Calculated properties

Compound; Space group; Case; Method; Remark; Result; observed
Ta4CoNi; I422; -; r²SCAN; -; "single-crystal elastic constant C11 346 GPa; single-crystal elastic constant C12 213 GPa; single-crystal elastic constant C13 147 GPa; single-crystal elastic constant C33 406 GPa; single-crystal elastic constant C44 88.7 GPa; single-crystal elastic constant C66 45.1 GPa"; -
Ni3Sn4; C2/m; -; GGA-PBEsol; -; "modulus of rigidity 55 GPa; elastic modulus (E) 143 GPa"; shear modulus = 50 GPa (293 K, from Young's modulus and Poisson's ratio measured in compression), Young's modulus = 133.3 GPa (293 K, static compression test)
jadeite (NaAlSi2O6); C2/c; electrons; HSE06 + spin-orbit coupling; -; "maximum S²σ/τ at 300 K 2.7 ×10¹⁰ W/(m K² s); maximum S²σ/τ at 600 K 7.7 ×10¹⁰ W/(m K² s); maximum S²σ/τ at 900 K 14 ×10¹⁰ W/(m K² s)"; -
RbErP2O7; P21/c; -; r²SCAN; -; "per-atom electron population of the occupied O(2p) states 5.0; barycentre of the filled part of the O 2p band referenced to the valence band edge Ev -2.53 eV"; -
MgCN2; P63/mmc; P_N; r2SCAN with HSE06 band edges; further charges may be stable; PL band width W(300 K) for electron capture by the +1 state 0.65 eV; -
monoclinic HfO2; P21/c; -; GW (G0W0@r2SCAN); -; "calculated Eg^dir 6.27 eV; spectral weight of the quasiparticle peak at the VBM 0.78; quasiparticle weight at the conduction band minimum 0.83; calculated SOC-corrected band gap 6.19 eV; calculated smallest same-k valence-to-conduction gap with SOC 6.26 eV"; smallest direct gap = 5.61 eV (monoclinic, powder, 300 K, diffuse reflectance), band gap = 6.0 eV (monoclinic, approximate)
Cs2TlRuI6; R-3; -; r2SCAN+rVV10; -; "energy above the convex hull 41 meV atom⁻¹; crystal binding energy relative to isolated atoms 2.82 eV atom⁻¹; crystal density 5.29 g/cm3; E_form (SOC) -0.861 eV atom⁻¹"; -
NaAuP2; Cm; -; PBEsol+D3(BJ); -; heat of formation -0.15 eV atom⁻¹; -
BaZrV2O8; C2/m; -; r2SCAN shifted to the HSE06 gap; -; "optical absorption edge at 1 μm⁻¹ (direct transitions only) 4.65 eV; calculated onset energy in excess of the band gap Eg 0.11 eV; optical absorption edge at 10 μm⁻¹ (direct transitions only) 5.16 eV; direct absorption coefficient at 589 nm 0.00 per μm; ideal solar conversion efficiency of a 0.5 micron thick PV cell without phonon-assisted absorption 0.0 %"; -
La4Co2Zn2BC; I4/mmm; -; MACE-MPA-0 (machine-learned potential); -; lowest optical phonon frequency at Γ (imaginary shown as negative) -46.63 cm-1; -
NiIn2; Fm-3m; -; r²SCAN; -; "mean density of states in a window of roughly ±0.2 eV centred on EF 0.434 states/eV per atom; mean magnitude of the group velocity on the Fermi surface 9.977 10⁵ m/s; polarization-averaged intraband plasma energy 7.767 eV; ρ0λ averaged over transport directions 8.406 10⁻¹⁶ Ω m²"; -
Na2Ru(OH)6; P-3; -; r2SCAN+rVV10; -; average electron effective mass 17.00 m_0; -
ErPtP; F-43m; -; HSE06; -; calculated electronic band gap 0.00 eV; -
Li2Ba4Cd3P6; Cmcm; -; r2SCAN+rVV10; -; "mean Bader effective charge QB of Li 0.87 e; mean Bader effective charge QB of Ba 1.31 e; mean Bader effective charge QB of Cd 0.43 e; mean Bader effective charge QB of P -1.38 e"; -
IrPd2Al2; Cmmm; -; r²SCAN; -; "distance between the nearest palladium and aluminum atoms 2.54 Å; distance between the nearest iridium and aluminum atoms 2.59 Å"; -
CaZrPd2; P4/mmm; -; HSE06; without LO-TO splitting; ω_max(Γ) 199 cm-1; -